Compound, Symmetry, Functional, Result, lab value
Hg7 S3 Te4, R3m, Stillinger-Weber (force field), lowest zone-centre optic mode frequency (negative when imaginary) 17.56 cm-1, -
V3Fe4Ga, R-3m, DFT-r2SCAN, "ω_p 3.02 eV; rms electron group velocity at E_F 2.28 ×10⁵ m/s; ρ_0 × λ 13.3 ×10⁻¹⁶ Ω m²; ω_p,min 2.99 eV; maximum plasma frequency 3.09 eV; ρ_0λ along the best axis 13.1 ×10⁻¹⁶ Ω m²", -
CuAuTe2Se2, P2/c, DFT-r2SCAN, average Bader volume of Cu 14.7 Å³; average Bader volume of Au 23.4 Å³; average Bader volume of Te 29.6 Å³; average Bader volume of Se 25.9 Å³, -
Al10 Mg1 O16, R3m, evGW0@r²SCAN, calculated E_g (direct) 8.043 eV, -
Cd1 S6 Ta3 (0001) surface, P6322, DFT-r2SCAN, work function 5.02 eV, -
Be1 Br5 Pb1 Rb1, C2/c, r²SCAN+rVV10, average Bader volume of Rb 30.0 Å³; average Bader volume of Pb 25.6 Å³; average Bader volume of Be 2.2 Å³; average Bader volume of Br 41.6 Å³, -
La1 Ru2 Si2, I4/mmm, DFT-r2SCAN, "(1/ρ)(dρ/dT) at room temperature 0.38 % per K; electrical resistivity at 77 K 2.4 μΩ-cm; ρ_wire (8 nm, 300 K, best of three axes) 21 μΩ-cm; current-weighted MFP at room temperature 10 nm; Drude momentum relaxation time at room temperature 17 fs; κ_el at room temperature from the Wiedemann–Franz relation 44 W/mK", -
gallium(III) antimonide, I-4m2, DFT-PBEsol, calculated E_g 0.00 eV, "GaSb (zinc blende, F-43m): band gap 0.81 eV (0 K, temperature-dependent photoluminescence)"